At the LDA level, tetragonal Hg3BeTe4 in I-42m shows a V/N of 30.0 Å³ per atom.
According to r²SCAN, tetragonal Rh2NiMn in I-4m2 has a minimum manganese–rhodium bond distance d_min of 2.61 Å and a minimum nickel–rhodium bond distance d_min of 2.61 Å.
At the r2SCAN with HSE06 band edges level, interstitial H in orthorhombic Ga2CaS4 in Fddd (defect formation energy minimized over growth conditions) shows a formation energy ΔE_f with the Fermi level at the center of the bandgap of 1.81 eV.
According to HSE06, monoclinic ordered Sn0.5Si2.5N4 in Pm has an E_form of -0.84 eV atom⁻¹.
At the GGA-PBEsol level, cubic TaLi3O4 in I-43m shows a V/N of 9.2 Å³ per atom. Experiment gives TaLi3O4 (C2/c) a volume of 9.43 Å³/atom (293 K, diffraction).
At the HSE06+SOC level, corundum-type In2S3 shows an intrinsic a-axis conductivity per unit relaxation time (σ_a/τ) at T = 900 K of 0.0020 ×10¹⁸ per Ω m s and an intrinsic electrical conductivity in the c direction divided by the relaxation time at 900 K of 0.0021 ×10¹⁸ per Ω m s.
According to r²SCAN, tetragonal InAu5Y4 in P4/mmm has a color coordinate L* of 79, an a* of -2, a b* (CIELAB color) of 12 and a chroma C* of 12.
At the rSCAN level, rhombohedral Al4Sc2InN7 in R3m shows a theoretical direct gap E_g,dir of 1.978 eV.
At the r2SCAN+rVV10 level, monoclinic Ac2PbSi2S8 in Cc shows an occupation n_6s per Pb atom of 2.0, a barycentre of the filled part of the Pb 6s band referenced to the valence band edge E_v of -6.60 eV, an occupation n_6p per Pb atom of 1.4, an occupation n_6d per Ac atom of 1.7, an occupation n_5f per Ac atom of 0.4 and a barycentre of the filled part of the Ac 5f band referenced to the valence band edge E_v of -2.54 eV.
At the r2SCAN shifted to the HSE06 gap level, Cu2MgV2O8 in C2/m shows a long-wavelength refractive index of 2.06, an ε_∞ of 4.25, a refractive index n (λ = 589 nm) of 2.12, a long-wavelength refractive-index anisotropy of 0.212, a double refraction for 589 nm light of 0.235 and an Abbe value of 26.
At the r²SCAN level, hexagonal MnTiC in P-62m shows a ħω_p of 2.37 eV, a Fermi velocity v_F (rms) of 2.80 ×10⁵ m/s, a ρ_0λ product of 25.1 ×10⁻¹⁶ Ω m², a min. plasma freq. of 1.73 eV, a plasma frequency along the direction where it is highest of 3.30 eV and a ρλ product along the best axis of 12.2 ×10⁻¹⁶ Ω m².
At the r2SCAN+U level, quadruple perovskite Fe4Cu3CeO12 shows an EFG asymmetry parameter η at the Fe site of 0.00, a V_zz at the O nucleus of -6.03 ×10²¹ V/m², an EFG asymmetry parameter η at the O site of 0.95, an absolute value of the nuclear quadrupole coupling constant of oxygen of 3.73 MHz and a highest pure quadrupole resonance frequency of oxygen of 0.996 MHz.